DFT results

1. VSTe [R-3m]: r²SCAN+rVV10 calculated bandgap energy 0.00 eV
2. tetragonal Zr4Au3In [#123]: HSE06 calculated bandgap energy 0.00 eV
3. monoclinic PtAlTe4 [#12]: r²SCAN+rVV10 calculated bandgap energy 0.00 eV
4. hexagonal ZrWN2 [#174], -3% biaxial strain in the (0001) plane, other dimensions held: r2SCAN calculated bandgap energy 0.00 eV
5. tetragonal Ac2CuO4 [#139]: r2SCAN calculated bandgap energy 0.08 eV
6. trigonal CrTiHfN3 [#156], (11-20) surface, 4.6 Å film: HSE06 (remark: not the ground state) calculated bandgap energy 0.00 eV
7. tetragonal Ir2PtGa3 [#123]: HSE06 calculated bandgap energy 0.00 eV
8. tetragonal VFePd6 [#123]: r2SCAN calculated bandgap energy 0.00 eV
9. cubic Na2S: HSE06 calculated bandgap energy 3.51 eV
10. cubic Rh6In2C [#225]: HSE06 calculated bandgap energy 0.00 eV
11. monoclinic Zn3MnF8 [#8]: HSE06 calculated bandgap energy 4.44 eV
12. triclinic Hg5Cd12GeSe6S12 [#1]: DD-r²SCANH with spin-orbit coupling calculated bandgap energy 1.91 eV
13. trigonal WMo2Se4Te2 [#156]: HSE06 calculated bandgap energy 0.94 eV
14. monoclinic Pd2Se2IBr3 [#6]: r²SCAN+rVV10 (remark: doubtful: the gap is so narrow that the bands may be crossed or inverted) calculated bandgap energy 0.08 eV
15. chalcopyrite CuAlSe2, -1% biaxial strain in the (100) plane: ωB97X calculated bandgap energy 6.82 eV [measured: unstrained CuAlSe2 (I-42d): band gap = 2.7 eV]
16. PuRuB4 [Cmmm]: HSE06 (remark: not the ground state) calculated bandgap energy 0.00 eV
17. Ga3B4P7 [I-4m2], at 6 GPa: DD-r²SCANH calculated bandgap energy 1.01 eV
18. orthorhombic SrPdF4 [#70]: HSE06 calculated bandgap energy 3.34 eV
19. orthorhombic CaY2Te3 [#71]: HSE06 calculated bandgap energy 0.00 eV
20. monoclinic BeIn2Br4 [#11]: HSE06 calculated bandgap energy 3.21 eV
21. chalcopyrite MgSiP2 [I-42d]: GW (G0W0 from r²SCAN) calculated bandgap energy 2.34 eV [measured: band gap = 2.2 eV]
22. trigonal GaAlBAs3 [#156], +3% biaxial strain in the (0001) plane, other dimensions held: SOGGA11 (remark: doubtful: the gap is so narrow that the bands may be crossed or inverted) calculated bandgap energy 0.08 eV
23. orthorhombic TiAl2 [#65], -1% biaxial strain in the (100) plane: r2SCAN calculated bandgap energy 0.00 eV
24. CmPd3, (111) film, about 7 Å thick, with Pb for the outermost Cm: r2SCAN calculated bandgap energy 0.00 eV